{"compound": "PtNi2Co3", "space_group": "#123", "method": "GGA-PBEsol", "lowest optical phonon frequency at Γ (imaginary shown as negative) [cm⁻¹]": 91.86}
{"compound": "Fe4Sc2O9", "space_group": "#167", "method": "r²SCAN+U", "mean atomic volume [Å³ per atom]": 11}
{"compound": "AlPSiS", "space_group": "#156", "system": "2D sheet, 1 monolayer", "method": "r²SCAN+D3(BJ)", "formation energy from the elements [eV atom⁻¹]": -0.6}
{"compound": "Ga4SnSb2Te", "space_group": "I-42m", "method": "Boltzmann equation in r²SCAN+rVV10", "wave-like tunneling fraction of the lattice thermal conductivity at 300 K from the Boltzmann transport equation with r2SCAN [%]": 1.05, "highest-to-lowest directional ratio of lattice thermal conductivity κl at 300 K obtained by solving the BTE with r2SCAN force constants": 1.11, "r2SCAN BTE phonon thermal conductivity κph in the direction of poorest heat conduction at 300 K [W/m-K]": 13.29, "mean relative phonon linewidth at 300 K (BTE, r2SCAN) [%]": 0.75, "Tr(κL)/3 at 300 K from DFT (r2SCAN) and the Boltzmann transport equation [W/m-K]": 14.30}
{"compound": "R-3m Ba2PCl(01-12) on R-3c Al2O3(0001), fit 3", "method": "r²SCAN+rVV10 with HSE06 band edges", "hole barrier from Ba2PCl into Al2O3 [eV]": 3.87, "electron barrier from Al2O3 into Ba2PCl [eV]": -2.51}
{"compound": "MnO2 (manganese dioxide)", "space_group": "#186", "method": "r²SCAN+U+rVV10", "magnetic moment on the manganese atom [Bohr magnetons]": 2.70, "observed": "MnO2 (P42/mnm): ordered moment = 2.34 μB (for Mn)"}
{"compound": "Sr2Ga2Al3", "space_group": "C2/m", "method": "r²SCAN", "400–700 nm absorption cross section per volume of a sphere in water in the small-particle limit [μm²/μm³]": 13, "700–1350 nm absorption cross section per volume of a sphere in water in the small-particle limit [μm²/μm³]": 5.7}
{"compound": "Be15Al4O21", "space_group": "#157", "method": "r²SCAN", "formation energy from the elements [eV atom⁻¹]": -3.0}
{"compound": "Sm2MnTiO6", "space_group": "#14", "method": "r²SCAN+U", "net magnetisation without the 4f contribution [μB per formula unit]": 0.00}
{"compound": "SiTeS", "space_group": "#14", "method": "r²SCAN+rVV10", "mass density [g/cm3]": 3.57, "E_compound − E_competing phases [meV atom⁻¹]": 28, "atomization energy per atom [eV atom⁻¹]": 3.86}
{"compound": "La2PTe", "space_group": "#160", "method": "r²SCAN+rVV10", "spectral reflectance R(λ) at 450 nm [%]": 30, "spectral reflectance R(λ) at 550 nm [%]": 26, "spectral reflectance R(λ) at 633 nm [%]": 25, "spectral reflectance R(λ) at 650 nm [%]": 24}
{"compound": "ZnTa2N4", "space_group": "#227", "method": "r²SCAN", "orientationally averaged effective hole mass (harmonic average) [m_e]": 0.327}
{"compound": "Nb2MoFe", "space_group": "P4/mmm", "method": "r²SCAN", "formation energy from the elements [eV atom⁻¹]": 0.0}
{"compound": "Li2SO4·H2O", "space_group": "#4", "method": "BLYP", "formation energy from the elements [eV atom⁻¹]": -1.6, "observed": "formation enthalpy = -414.2 kcal/mol for Li2SO4(H2O) (298 K)"}
{"compound": "LuCuOS", "space_group": "P4/nmm", "method": "r²SCAN", "hole eff. mass (ab plane) [m_e]": 0.90, "c-axis hole effective mass [m_e]": 4.4}
{"compound": "CaZrPbO5", "space_group": "P-1", "method": "DD-RSH-CAM+SOC", "theoretical bandgap energy [eV]": 4.1}
{"compound": "TmNiIn", "space_group": "P-62m", "method": "r²SCAN", "wavelength at the reflectance minimum [nm]": 450, "minimum reflectance of the dip [%]": 47}
{"compound": "TaRhGa", "space_group": "#187", "method": "r²SCAN", "density of states at the Fermi energy [per eV per atom]": 0.39}
{"compound": "MgIn8Sn2", "space_group": "#123", "method": "r²SCAN", "mean atomic volume [Å³ per atom]": 27}
{"compound": "Ba4B8TeO19", "space_group": "#9", "method": "r²SCAN", "nearest-neighbour bond length d(B–O) [angstrom]": 1.37, "nearest-neighbour bond length d(Te–O) [angstrom]": 1.88, "nearest-neighbour bond length d(Ba–O) [angstrom]": 2.64}
{"compound": "Ni2Cu4In7Sn", "space_group": "#6", "method": "MACE-MPA-0 (machine-learned potential)", "lowest optical phonon frequency at Γ (imaginary shown as negative) [cm⁻¹]": 43.08}
{"compound": "Heusler ScCo2Sn", "method": "r²SCAN", "modulus of elasticity in shear [GPa]": 87.3, "Young's modulus (Y) [GPa]": 213, "Poisson's ratio ν": 0.22, "mass density [g/cm3]": 7.78, "inverse volume compressibility [GPa]": 127, "universal elastic anisotropy (AU)": 0.13}
{"compound": "ZrFeCoGe2", "space_group": "I-4m2", "method": "r²SCAN + spin-orbit coupling", "orbital moment of Co for c-axis magnetisation [Bohr magnetons]": 0.060, "local orbital moment on Co for spin quantisation along the a axis [Bohr magnetons]": 0.081}
{"compound": "FePdPt2", "space_group": "#123", "system": "uniaxial strain ε = -0.75% along [110]", "method": "DFT-LDA", "remark": "doubtful", "average Fermi velocity [10⁵ m/s]": 2.564, "spin polarisation in the vicinity of the Fermi level [%]": -48.53}